Calculations on N on O's site in M-type LuTaO4 in C2/c (site 8f at 0.25 0.47 0.22) with DFT-HSE06 yield a transition level above valence band (+3/+2) of 1.05 eV and a transition level below conduction band (+3/+2) of 4.67 eV.
Calculations on CdHg₂S₃ in Cc, No. 9 with PET-MAD-S 1.6+D3(BJ) (machine-learned potential) (remark: without LO-TO splitting) yield a top optical phonon of 295 cm⁻¹.
With DFT-r2SCAN, we obtain for Li₅Tl₂ in R3̄m, No. 166 (remark: metallic, and in good metals electrons carry most of the heat) an electronic thermal conductivity by Wiedemann Franz at 300 K of 37 W/(m K), a bulk over shear modulus of 1.58, a longitudinal sound speed of 2.93 km/s, a transverse sound speed of 1.71 km/s, a mean sound speed of 1.90 km/s, a Debye temperature of 214 K and a minimum lattice thermal conductivity of 0.50 W/(m K).
With r2SCAN+rVV10, we obtain for KBiMgI6 in P312 an energy of formation of -1.0 eV per atom.
Calculations on Co2Al2Si in P-3m1 with DFT-r2SCAN yield a quadrupole coupling size (Al) of 7.91 MHz, a highest NQR line (Al) of 2.37 MHz, a field gradient Vzz (Si) of 5.79 ×10²¹ V/m² and a field gradient's asymmetry (Si) of 0.00.
With r2SCAN+rVV10, we obtain for TaMoS₄ in Cmm2, No. 35 a mean Bader basin volume (Ta) of 12.1 Å³, a mean Bader basin volume (Mo) of 12.9 Å³ and a mean Bader basin volume (S) of 22.2 Å³.
Calculations on MnNb₄S₈ in P6₃/mmc, No. 194 with DFT-r2SCAN yield a computed band gap of 0.0 eV.
With DFT-r2SCAN, we obtain for NdBi₂O₄Br in P4/mmm, No. 123 (at 300 kelvin) a lattice thermal conductivity (a) of 8.6 W/(m K), a lattice thermal conductivity (b) of 8.6 W/(m K) and a lattice thermal conductivity (c) of 1.3 W/(m K).
With HSE06 with spin–orbit coupling, we obtain for the junction between In₀.₇₅Al₀.₂₅As₀.₉₃₇₅P₀.₀₆₂₅ and Al₀.₅₆₂₅In₀.₄₃₇₅As, (001) orientation, at the in-plane lattice constant of InP an electron barrier from the first layer into the second of 0.400 eV, a hole barrier from the first layer into the second of 0.192 eV, a computed first layer's gap of 0.936 eV and a computed second layer's gap of 1.528 eV.
Calculations on Cu2MgSiTe4 in I-42m with DFT-r2SCAN yield a lattice thermal conductivity along a at 300 K by the Boltzmann equation in r2SCAN of 6.61 W/(m K), a lattice thermal conductivity along b at 300 K by the Boltzmann equation in r2SCAN of 6.61 W/(m K), a lattice thermal conductivity along c at 300 K by the Boltzmann equation in r2SCAN of 5.26 W/(m K), a free path beyond which half of the heat is carried at 300 K by the Boltzmann equation in r2SCAN of 111.1 nm, a mean lattice thermal conductivity with one isotope of each element at 300 K by the Boltzmann equation in r2SCAN of 6.29 W/(m K) and a share of the heat-carrying phonons' scattering that is by four-phonon collisions at 300 K by the Boltzmann equation in r2SCAN of 17.0 %.
With r2SCAN+U, we obtain for LiNiCoF₆ in P4₂nm, No. 102 an elastic constant (C11) of 123 GPa, an elastic constant (C12) of 83.3 GPa, an elastic constant (C13) of 61.6 GPa, an elastic constant (C33) of 162 GPa, an elastic constant (C44) of 44.1 GPa and an elastic constant (C66) of 78.0 GPa.
Calculations on non-crystalline S₀.₄₂Sb₀.₃₆Ge₀.₂₂ with r2SCAN+rVV10 (remark: a learned potential made the glass; this method failed its lab check; its conductivities tend to be low) yield a Allen-Feldman thermal conductivity (100 K) of 0.153 W/(m K), a Allen-Feldman thermal conductivity (150 K) of 0.165 W/(m K), a Allen-Feldman thermal conductivity (200 K) of 0.170 W/(m K), a Allen-Feldman thermal conductivity (250 K) of 0.173 W/(m K), a Allen-Feldman thermal conductivity (400 K) of 0.176 W/(m K) and a Allen-Feldman thermal conductivity (500 K) of 0.177 W/(m K).
Calculations on holes in Si3As4 in P-43m with HSE06 with spin–orbit coupling yield a Seebeck coefficient at 600 K (doping 1e+18 per cm³) of 704 μV/K, a Seebeck coefficient at 600 K (doping 1e+19 per cm³) of 507 μV/K, a Seebeck coefficient at 600 K (doping 1e+20 per cm³) of 310 μV/K and a Seebeck coefficient at 600 K (doping 1e+21 per cm³) of 130 μV/K.
With DFT-r2SCAN, we obtain for BaCaAu₂As₂ in P3̄m1, No. 164 a bulk modulus of 64 GPa.
Calculations on TlPdI₂Br₆ in P1, No. 1 with r2SCAN+rVV10 yield a Curie Weiss temperature of -104 K.
With DFT-r2SCAN, we obtain for Ru substituting for Rh in TiVRhGa in F-43m (1 in 8) a computed gap between filled and empty levels of 0.000 eV.
Calculations on the tin monosulfide/germanium monosulfide vdW heterojunction with r2SCAN+rVV10 yield a binding energy of 20.52 meV/Å², a spacing of 3.182 Å and an interface dipole of -0.076 eV.
With r2SCAN+U, we obtain for FrNiFeF₆ in Imma, No. 74 a mean spins with what they induce (Ni) of 2 μB and a mean spins with what they induce (Fe) of 5 μB.
With DFT-r2SCAN, we obtain for L12 LaPb₃ in Pm3̄m, No. 221 a resistivity rise at 300 K of 0.34 % per K, a resistivity at 77 K of 5.6 μΩ cm, a resistivity of 8nm wire along best of three axes at 300 K of 38 μΩ cm, a current weighted mean free path at 300 K of 4.9 nm, a Drude lifetime at 300 K of 4.6 fs and an electronic thermal conductivity by Wiedemann Franz at 300 K of 31 W/(m K).
With r2SCAN+rVV10 with HSE06 band edges, we obtain for a hafnium nitride (100) contact to titanium trisulfide monolayer (remark: the sheet didn't stay whole; this method failed a lab check: a barrier's change between two contacts, against spectra) an electron barrier of 0.098 eV and a hole barrier of 1.018 eV.
With DFT-r2SCAN, we obtain for Cs₃Y₂(NH₂)₉ in R3̄c, No. 167 a density of 3.07 g/cm³.
With DFT-HSE06, we obtain for K on the Ba site in barium pentatitanate (BaTi₅O₁₁) in P2₁/c, No. 14 a transition level above valence band (+3/+2) of 1.25 eV and a transition level below conduction band (+3/+2) of 3.12 eV.
With DFT-r2SCAN, we obtain for Sc3Hf3FeBi2 in P-62m a sizes of spin moments (with spin-orbit coupling, Fe) of 2.24 μB and a net spin moment (with spin-orbit coupling) of 3.10 μB per formula unit.
Calculations on RbK₂ZrF₇ in Cm, No. 8 with DFT-r2SCAN yield a field gradient Vzz (Rb) of 7.71 ×10²¹ V/m², a field gradient's asymmetry (Rb) of 0.32, a quadrupole coupling size (Rb) of 24.9 MHz, a highest NQR line (Rb) of 12.6 MHz, a field gradient Vzz (K) of 2.37 ×10²¹ V/m² and a field gradient's asymmetry (K) of 0.53.
Calculations on NaMnAs in P4/nmm, No. 129 with DFT-r2SCAN yield a largest spin moment within a sphere of 3.96 μB. In the lab, it shows an ordered moment of 4.01 μB (powder, for Mn, 14 K, neutron diffraction).
Calculations on amorphous Ta57Hf43 oxide with DFT-r2SCAN (remark: a learned potential made the glass) yield a static dielectric constant of 17.106.
Calculations on TiSe in P63/mmc (+0.5% uniaxial strain along [0001]) with DFT-r2SCAN yield a lowest optical phonon at the zone centre (negative if imaginary) of 169.4 cm⁻¹.
Calculations on selenium (Se) in R3̄, No. 148 with r2SCAN+rVV10 yield a shear modulus of 10 GPa and a Young's modulus of 25 GPa. Experiment gives Se (amorphous) a shear modulus of 3.74 GPa (glass, listed for glass transition range) and a Young's modulus of 10 GPa.
Calculations on a thin (101)-oriented layer of TiHg (thickness ≈ 14 Å, Ag substituted for the outermost Hg) with DFT-PBEsol (remark: doubtful) yield a mean distance to the nearest neighbour of 2.820 Å, a height between the outermost atoms of 11.87 Å and a distance from a replaced site to the nearest atom of the rest of the film of 2.861 Å.
Calculations on non-crystalline tantalum-nitrogen (75 at.% Ta and 25 at.% N) with DFT-r2SCAN (remark: a learned potential made the glass; some cells are partly ordered) yield a harmonic heat capacity (500 K) of 0.169 J/(g K) and a harmonic heat capacity (600 K) of 0.172 J/(g K).
With revTPSS, we obtain for MnNi in P4/mmm, No. 123 an energy of formation of -0.2 eV per atom.
With DFT-r2SCAN, we obtain for Zr₂Fe₂GeSiC in Cm, No. 8 an elastic constant (C11) of 307 GPa, an elastic constant (C12) of 117 GPa, an elastic constant (C13) of 68.9 GPa, an elastic constant (C22) of 260 GPa, an elastic constant (C23) of 137 GPa and an elastic constant (C33) of 248 GPa.